{"compound": "Hf2SSeTe2", "space_group": "No. 25", "method": "MACE-MPA-0 (machine-learned potential)", "formation energy from the elements [eV atom⁻¹]": -1.00}
{"compound": "SnHfMoS6", "space_group": "No. 156", "method": "rVV10", "density of states N(E) averaged over approximately EF ± 0.2 eV [states/eV per atom]": 0.235}
{"compound": "Sr2Zn2O2SeS", "space_group": "No. 156", "system": "N dopant on a Se site", "method": "r2SCAN with HSE06 band edges", "remark": "further charges may be stable", "number of unpaired spins in charge state 0": 1, "number of unpaired spins in charge state -1": 0.00}
{"compound": "Rb2FeP2O6", "space_group": "No. 12", "method": "HSE", "calculated minimum direct band gap [eV]": 4.16}
{"compound": "AgZnIn2", "space_group": "No. 166", "system": "+1.2% isotropic strain within the (0001) plane", "method": "HSE", "calculated energy gap [eV]": 0.00}
{"compound": "Li4Ba2TlBi3", "space_group": "No. 115", "method": "r2SCAN+rVV10", "resistivity–mean free path product along the worst axis [×10⁻¹⁶ Ω m²]": 139, "transport spin polarization [%]": -25}
{"compound": "LiCu2NbS4", "space_group": "I-4", "method": "r²SCAN", "incompressibility [GPa]": 28}
{"compound": "ZnGeO3", "space_group": "C2/c", "system": "at 300 K", "method": "r²SCAN", "median vg of heat-carrying phonons along the κ_max direction [km/s]": 2.8, "median relaxation time τ of the heat carriers in the direction of maximum thermal conductivity [ps]": 8.3}
{"compound": "TiRh2Au", "space_group": "No. 123", "method": "r²SCAN", "resistivity–mean free path product along the worst axis [×10⁻¹⁶ Ω m²]": 16.2, "transport spin polarization [%]": -33}
{"compound": "WP2(111) on top of AlAs(110)", "method": "r2SCAN+rVV10", "shortest distance across the interface [angstrom]": 2.47, "interfacial dipole shift [eV]": -0.16}
{"compound": "AlCl3", "space_group": "R-3", "system": "sheet, 1 layer", "method": "r2SCAN+D3(BJ)", "cleavage energy [J m⁻²]": 0.19}
{"compound": "ThIr2Si2", "space_group": "P4/nmm", "method": "r²SCAN", "G [GPa]": 91.9, "Young's modulus [GPa]": 240, "negative ratio of transverse to axial strain": 0.30, "D_calc [g/cm^3]": 12.9, "K [GPa]": 204, "universal anisotropy index A^U": 0.05}
{"compound": "SO2", "space_group": "No. 41", "method": "r2SCAN+rVV10 shifted to the HSE06 gap", "long-wavelength limit of the optical refractive index n∞": 1.66, "ion-clamped dielectric constant": 2.77, "index of refraction at 589 nm": 1.70, "long-wavelength birefringence": 0.163, "Δn at 589 nm": 0.179, "Abbe no.": 29, "measured": "SO2 (Aea2): refractive index = 1.48 (film, at 670 nm, 85 K, two-angle laser interferometry)"}
{"compound": "YPt4Ga", "space_group": "No. 63", "method": "r²SCAN", "hyperbolic bandwidth [eV]": 0.00, "mean interband ε″ (800–2500 nm)": 46}
{"compound": "Ti3Ir2Pd", "space_group": "P4/mmm", "method": "r²SCAN", "palladium electric field gradient (Vzz) [×10²¹ V/m²]": 4.04, "quadrupole asymmetry parameter for palladium": 0.00, "Pd NQCC (absolute value) [MHz]": 64.4, "highest Pd NQR frequency [MHz]": 19.3}
{"compound": "Mg5Bi", "space_group": "No. 59", "method": "r²SCAN", "elastic constant C44 [GPa]": 12.2, "elastic constant C55 [GPa]": 20.6, "elastic constant C66 [GPa]": 21.6}
{"compound": "Rb5Hg3F12", "space_group": "No. 189", "method": "r²SCAN", "N(EF) including spin-orbit coupling [per eV per atom]": 0.41}
{"compound": "bismuthinite (Bi2S3)", "space_group": "No. 62", "method": "GGA-PBE", "formation energy from the elements [eV atom⁻¹]": -0.36, "measured": "formation enthalpy = -143.1 kJ/mol (298 K, tabulated standard enthalpy of formation)"}
{"compound": "PtAgF4", "space_group": "No. 69", "method": "HSE", "remark": "doubtful: the cells may be in different spin or electronic states, so their differences needn't come from the stated change", "density of states N(E) averaged over approximately EF ± 0.4 eV [states/eV per atom]": 0.335}
{"compound": "Li2Nb4O11", "space_group": "No. 12", "system": "p-type carriers", "method": "r2SCAN + SOC", "remark": "The holes are so heavy that they may hop rather than move in bands, which the calculation assumes", "Seebeck coefficient (1e+18 cm⁻³ doping, 300 K) [μV/K]": 742, "Seebeck coefficient (1e+19 cm⁻³ doping, 300 K) [μV/K]": 543, "Seebeck coefficient (1e+20 cm⁻³ doping, 300 K) [μV/K]": 343, "Seebeck coefficient (1e+21 cm⁻³ doping, 300 K) [μV/K]": 130}
{"compound": "Ga4SnSb2Se", "space_group": "No. 121", "system": "H at an interstitial site, at the chemical potential limit most favorable to the defect", "method": "r2SCAN+rVV10 with HSE06 band edges", "remark": "further charges may be stable", "formation energy with the Fermi level at midgap [eV]": 1.50}
{"compound": "Hf3B", "space_group": "No. 164", "method": "r²SCAN", "D_calc [g/cm^3]": 12.72, "energy above the convex hull of competing phases [meV/atom]": 35, "E_coh per atom [eV atom⁻¹]": 6.69, "DOS(EF) [per eV per atom]": 0.59}
{"compound": "Zr2Ge", "space_group": "No. 129", "method": "GGA-PBEsol", "formation energy from the elements [eV atom⁻¹]": -0.74}
{"compound": "Ga2UBr6", "space_group": "No. 14", "method": "r2SCAN+U", "energy above the convex hull [meV/atom]": 98, "D_calc [g/cm^3]": 4.53}
{"compound": "Na2Cu(C5O5)2·6H2O", "space_group": "No. 2", "method": "r2SCAN+rVV10", "Cu NQCC (absolute value) [MHz]": 81.3, "highest Cu NQR frequency [MHz]": 40.7}
{"compound": "olivine-type Tm2ZnS4", "method": "HSE06+D3", "remark": "4f levels left out", "calculated minimum direct band gap [eV]": 3.29, "measured": "band gap = 3.6 eV (olivine type)"}
{"compound": "BiCuP2Se6", "space_group": "R-3", "system": "holes", "method": "r2SCAN + SOC", "remark": "The undoped crystal's own electrons and holes change the coefficient by 10 μV/K or more up to 10¹⁸ per cm³ at 900 K, and the second set's often at heavier doping and lower temperature too. Those values hang on the gap, and on giving electrons and holes the same relaxation time. r2SCAN usually makes a gap too narrow", "(PF/τ)_max (300 K) [×10¹⁰ W/(m K² s)]": 13, "(PF/τ)_max (600 K) [×10¹⁰ W/(m K² s)]": 18, "(PF/τ)_max (900 K) [×10¹⁰ W/(m K² s)]": 21}
{"compound": "La2InSn3Al4", "space_group": "Amm2", "system": "on the lattice of La2InGa3Al4", "method": "MACE-MPA-0 (machine-learned potential)", "lowest optical phonon frequency at Γ (imaginary shown as negative) [1/cm]": -89.64}
{"compound": "Ba2UCd2As4", "space_group": "C2/m", "method": "r2SCAN+rVV10", "Ba 5d projected DOS at the Fermi level (states/eV per Ba atom)": 0.071, "U 6d projected DOS at the Fermi level (states/eV per U atom)": 0.10, "U 5f projected DOS at the Fermi level (states/eV per U atom)": 1.26, "Cd 4d projected DOS at the Fermi level (states/eV per Cd atom)": 0.002, "As 4s projected DOS at the Fermi level (states/eV per As atom)": 0.003, "As 4p projected DOS at the Fermi level (states/eV per As atom)": 0.066}
{"compound": "BiFeSbO6", "space_group": "No. 149", "method": "r2SCAN+U", "volume [A^3/atom]": 12.5}
{"compound": "La2IrPt3Al4", "space_group": "No. 115", "method": "r²SCAN", "remark": "metallic, and in good metals electrons carry most of the heat", "Wiedemann–Franz estimate of κe at room temperature [W/(m·K)]": 14, "K/G": 3.41, "vl [km/s]": 4.25, "shear wave velocity [km/s]": 1.95, "average sound velocity [km/s]": 2.20, "θD [K]": 244, "κL,min [W/(m·K)]": 0.63}
{"compound": "VCr2Ir5", "space_group": "No. 71", "method": "r²SCAN", "DOS at the Fermi level [per eV per atom]": 0.69}